{"formula": "Mo", "sg": "Im-3m", "case": "+2.25% shear strain between [110] and [001]", "xc": "r²SCAN", "λ": 0.421, "mean free path l_e of conduction electrons at 300 K [nm]": 13.20, "experiment": "unstrained Mo (bcc, Im-3m): electron–phonon coupling constant = 0.41 (by McMillan's formula, from McMillan equation with mu* = 0.13)"}
{"formula": "A15 Nb₃Sb", "xc": "GGA-PBEsol", "λ": 0.316, "mean free path l_e of conduction electrons at 300 K [nm]": 5.940, "experiment": "electron–phonon coupling constant = 0.3 (A-15, average over Fermi surface, heat capacity)"}
{"formula": "cubic RuTi", "sg": "Pm3̄m, No. 221", "case": "at the lattice parameters of RuAl", "xc": "GGA-PBEsol", "λ": 0.140, "mean free path l_e of conduction electrons at 300 K [nm]": 37.17}
{"formula": "hexagonal tantalum diboride", "case": "-1.2% axial strain in the [112̄0] direction", "xc": "r²SCAN", "λ": 1.096, "mean free path l_e of conduction electrons at 300 K [nm]": 5.596}
{"formula": "orthorhombic ZnCu", "sg": "Pmma, No. 51", "case": "at the lattice parameters of AlCu", "xc": "GGA-PBEsol", "λ": 0.305, "mean free path l_e of conduction electrons at 300 K [nm]": 18.28}
{"formula": "cubic hafnium trialuminide", "sg": "Pm3̄m, No. 221", "case": "at the lattice parameters of HfIr₃", "xc": "r²SCAN", "λ": 0.311, "mean free path l_e of conduction electrons at 300 K [nm]": 14.71}
{"formula": "fluorite-type PtGa2", "sg": "Fm-3m", "case": "on the lattice of AuGa2", "xc": "r²SCAN", "λ": 0.789, "mean free path l_e of conduction electrons at 300 K [nm]": 6.423}
{"formula": "cubic osmium monosilicide", "sg": "Pm3̄m, No. 221", "xc": "r²SCAN", "remark": "doubtful", "λ": 0.182, "mean free path l_e of conduction electrons at 300 K [nm]": 38.79}
{"formula": "CrB-type niobium monoboride", "xc": "GGA-PBEsol", "λ": 0.231, "mean free path l_e of conduction electrons at 300 K [nm]": 17.02}
{"formula": "B2 ZnY", "xc": "r²SCAN", "λ": 0.573, "mean free path l_e of conduction electrons at 300 K [nm]": 3.053}
{"formula": "rock-salt tantalum carbide", "sg": "Fm3̄m, No. 225", "xc": "GGA-PBEsol", "λ": 0.763, "mean free path l_e of conduction electrons at 300 K [nm]": 4.737, "experiment": "electron–phonon coupling constant = 0.65 (rock salt, powder, by McMillan's formula, specific heat and Tc with McMillan formula)"}